{"formula": "monoclinic WO2", "xc": "rev-vdW-DF2", "volume [Å³ per atom]": 11.2, "experimental value": "volume 11.09 Å³/atom (diffraction)"}
{"formula": "AgGaSn", "sg": "R3m", "xc": "PBE", "volume [Å³ per atom]": 21.9}
{"formula": "HfReN", "sg": "P4/nmm", "xc": "r²SCAN", "volume [Å³ per atom]": 12.7}
{"formula": "LaIn2", "sg": "P63/mmc", "xc": "LDA", "volume [Å³ per atom]": 26.2}